crystal & symmetry & case & theory & remark & result & lab value \\
\hline
Ir5Sn7 & I4mm & at 600 K & r2SCAN meta-GGA & metallic, and in good metals electrons carry most of the heat; by r2SCAN, their part is 12 W/(m K) at 300 K; the lattice part leaves out scattering by electrons, so may be too high & phonon thermal conductivity 1.4 W/(m·K); isotopically pure lattice thermal conductivity 1.4 W/(m·K); lattice thermal conductivity including grain-boundary scattering (100 nm grains) 1.1 W/(m·K); phononic thermal diffusivity 0.66 mm²/s; isochoric heat capacity per unit volume 2.06 MJ/(m³ K); heat-capacity-weighted anharmonic linewidth (% of frequency) 4.7 & - \\
CuSeF$_{6}$ & P-1 & - & r2SCAN meta-GGA & has imaginary modes & most imaginary phonon frequency -337 cm-1; frequency of the highest phonon mode 568 cm-1; frequency of the highest longitudinal optical (LO) mode at the Γ point 568 cm-1 & - \\
θ-Fe$_{4}$Al$_{13}$ & C2/m & - & optB86b-vdW & - & net magnetization 0.00 μ_B/atom & - \\
CaRh$_{6}$As$_{4}$ & P-6m2 & - & r2SCAN meta-GGA & - & T$_{c}$ (μ* = 0.10) 2.3 K; T$_{c}$ (μ* = 0.16) 0.76 K & - \\
Y$_{2}$CrIr$_{3}$ & R-3m & - & r2SCAN meta-GGA & - & worst-axis resistivity scaling figure of merit ρ$_{0}$ × λ 24.4 ×10⁻¹⁶ Ω m² & - \\
PdTi2S6 & P-1 & - & r2SCAN+rVV10 & - & vibrational Helmholtz energy A$_{vib}$ at 50 K 46 meV per atom; vibrational Helmholtz energy A$_{vib}$ at 100 K 43 meV per atom; vibrational Helmholtz energy A$_{vib}$ at 200 K 30 meV per atom; vibrational Helmholtz energy A$_{vib}$ at 298 K 8 meV per atom; vibrational Helmholtz energy A$_{vib}$ at 600 K -100 meV per atom; vibrational Helmholtz energy A$_{vib}$ at 1000 K -302 meV per atom & - \\
Ru(HF2)F3 & C2/c & - & r2SCAN+rVV10 & - & minimum hydrogen–fluorine bond distance d$_{min}$ 1.14 angstrom; minimum ruthenium–fluorine bond distance d$_{min}$ 1.84 angstrom & - \\
RbHg2 & Imma & - & r2SCAN meta-GGA & - & interband ε$_{2}$ at 3 eV 11; interband ε$_{2}$ at 5 eV 2.7 & - \\
Pb$_{2}$SbAt & R-3m & - & r2SCAN+rVV10 & - & DOS at E$_{F}$ with SOC 0.04 per eV per atom & - \\
NbRhIr4 & Cmmm & - & r2SCAN meta-GGA & - & G-modulus 195 GPa; E 489 GPa; Poisson's ratio (μ) 0.25; calculated density 18.3 g/cm3; hydrostatic bulk modulus 330 GPa; universal anisotropy index A^U 0.27 & - \\
Mn$_{4}$Co$_{4}$Rh$_{4}$SnSb$_{3}$ & P-43m & - & r2SCAN meta-GGA & - & maximum local magnetic moment 3.83 μ_B; magnetization 1.15 T; Fermi-level spin polarization magnitude 97 %; energy change from FM to the most stable non-FM ordering 125 meV per magnetic atom & - \\
Sr3Au4Ge4 & Immm & - & r2SCAN meta-GGA & - & DOS at E$_{F}$ with SOC 0.46 per eV per atom & - \\
SrPd2S3 & P41212 & - & r2SCAN meta-GGA & - & energy above hull (E$_{hull}$) 97 meV per atom; cohesive energy 4.18 eV/atom; calculated density 4.76 g/cm3 & - \\
TlBe$_{2}$CrF$_{8}$ & R-3 & - & r2SCAN+U & - & magnetization 0.22 T & - \\
Ba$_{5}$Mg$_{4}$Ag & P4/mmm & - & r2SCAN meta-GGA & - & stiffness coefficient c$_{11}$ 27.6 GPa; stiffness coefficient c$_{12}$ 12.3 GPa; stiffness coefficient c$_{13}$ 14.0 GPa; stiffness coefficient c$_{33}$ 26.1 GPa; stiffness coefficient c$_{44}$ 14.2 GPa; stiffness coefficient c$_{66}$ 16.4 GPa & - \\
Y3Ag2Sn & Cmmm & - & r2SCAN meta-GGA & - & unscreened Drude plasma frequency ħω_p 3.63 eV; smallest eigenvalue of the unscreened plasma frequency tensor 3.47 eV; lowest plasmon excitation energy 11.72 eV; solar absorptance at zero transmittance 48 %; T$_{lum}$ (film thickness 10 nm) 31 %; energy width ΔE of the hyperbolic window 0.00 eV & - \\
Mg$_{3}$Mo$_{2}$O$_{9}$ & Pnma & non-spin-polarized & r2SCAN meta-GGA & - & E$_{form}$ -2.54 eV/atom & - \\
cubic Cr$_{3}$B$_{7}$O$_{13}$Cl boracite & - & - & r2SCAN+U & - & ratio of bulk modulus to shear modulus 1.67; longitudinal speed of sound 9.31 km/s; transverse acoustic velocity 5.37 km/s; average speed of sound 5.97 km/s; T$_{Debye}$ 846 K; minimum lattice contribution to the thermal conductivity 2.5 W/(m·K) & - \\
Sc$_{5}$HfNi$_{6}$ & Immm & - & r2SCAN meta-GGA & - & interband ε$_{2}$ at 0.5 eV 15; interband ε$_{2}$ at 0.75 eV 14; interband ε$_{2}$ at 1 eV 15; interband ε$_{2}$ at 1.25 eV 9.5; interband ε$_{2}$ at 1.5 eV 7.2; interband ε$_{2}$ at 2 eV 7.1 & - \\
HfGe$_{2}$O$_{6}$ & C2/c & - & r2SCAN shifted to the HSE06 gap & - & direct-transition absorption onset at α = 1 × 10⁴ cm⁻¹ 6.30 eV; calculated blueshift of the absorption onset from the bandgap 0.34 eV; direct-transition absorption onset at α = 10 × 10⁴ cm⁻¹ 6.72 eV; α$_{dir}$(589 nm) 0.00 per μm; theoretical maximum power conversion efficiency of a 0.5 μm thick solar cell from direct absorption 0.0 % & - \\
SnH4 & C2/c & - & DD-RSH-CAM & - & calculated bandgap 8.36 eV & - \\
La$_{2}$MgFeC & P4/mmm & - & r2SCAN meta-GGA & - & interband ε$_{2}$ at 0.5 eV 80; interband ε$_{2}$ at 0.75 eV 46; interband ε$_{2}$ at 1 eV 26; interband ε$_{2}$ at 1.25 eV 19; interband ε$_{2}$ at 1.5 eV 21; interband ε$_{2}$ at 2 eV 17 & - \\
(0 0 1)-oriented beryllium phosphinate surface & P4$_{1}$2$_{1}$2 & terminated by H over P, from the bulk band edges & HSE06 hybrid DFT & - & surface ionization potential 7.20 eV & - \\
ScRh2Ga4 & R-3m & - & r2SCAN meta-GGA & - & volume 15.9 Å³ per atom & - \\
β-(Al0.125Ga0.875)2O3/β-Al1.25In0.5Ga0.25O3 interface on a (010) β-(Al0.125Ga0.875)2O3 substrate & - & - & a dielectric-dependent hybrid+SOC & - & conduction band offset of β-Al1.25In0.5Ga0.25O3 with respect to β-(Al0.125Ga0.875)2O3 0.150 eV; calculated E$_{g}$(β-(Al0.125Ga0.875)2O3) 5.310 eV; calculated E$_{g}$(β-Al$_{1.25}$In$_{0.5}$Ga$_{0.25}$O$_{3}$) 5.615 eV & - \\
Sr$_{3}$Pt$_{3}$Ga & C2/m & - & r2SCAN meta-GGA & - & DOS at E$_{F}$ with SOC 0.37 per eV per atom & - \\
TlPt$_{2}$Se$_{3}$ & P-3m1 & Cl-for-Se substitution & r2SCAN with HSE06 band edges & - & zero-phonon line (ZPL) for hole capture at q = 0 0.52 eV; lattice relaxation energy for hole capture by the 0 charge state 0.23 eV; avg. phonon energy (h⁺ capture at q = 0) 14 meV; lower limit of the Huang-Rhys parameter for hole capture at q = 0 15.9; crossing-point barrier for nonradiative multiphonon hole capture by the center in charge state 0 0.09 eV; peak photon energy emitted if hole capture by the 0 charge state is radiative 0.29 eV & - \\
Li$_{2}$TlRhF$_{6}$ & C2/c & - & r2SCAN meta-GGA & - & 6s orbital population per Tl atom (occupied states) 1.8; centre of gravity of the occupied Tl 6s states with respect to the top of the valence band -3.28 eV; 6p orbital population per Tl atom (occupied states) 0.4; centre of gravity of the occupied Tl 6p states with respect to the top of the valence band -4.18 eV; 4d orbital population per Rh atom (occupied states) 7.1; centre of gravity of the occupied Rh 4d states with respect to the top of the valence band -1.87 eV & - \\
ordered InP$_{0.6}$As$_{0.4}$ & I-4m2 & - & HSE06 hybrid DFT & - & calculated minimum direct band gap 0.943 eV & InP0.6As0.4 (alloy, F-43m): band gap 0.93 eV (film, 4 K, photoluminescence) \\
perovskite potassium trifluoromagnesate & Pm-3m & - & r2SCAN+SOC & - & depth of the split-off band below the valence-band maximum 0.032 eV; spin-orbit-induced spin splitting in the valence band 0.00 meV; coefficient α of the SOC-induced valence-band spin splitting 0.00 eV Å; energy separation of the spin-split conduction bands 0.00 meV; spin-splitting strength α in the conduction band 0.00 eV Å & - \\
KTlSn$_{2}$F$_{6}$ & C2/c & 119Sn Mössbauer spectroscopy & r2SCAN meta-GGA & - & isomeric shift of Sn referred to CaSnO$_{3}$ or SnO$_{2}$ 2.85 mm/s; Mössbauer quadrupole splitting of tin 2.00 mm/s; tin electric field gradient (V$_{zz}$) -23.9 ×10²¹ V/m²; electric field gradient asymmetry η at the tin nucleus 0.23 & - \\
manganese(II) orthovanadate & Cmce & - & r2SCAN+U & - & E$_{form}$ -2.30 eV/atom & - \\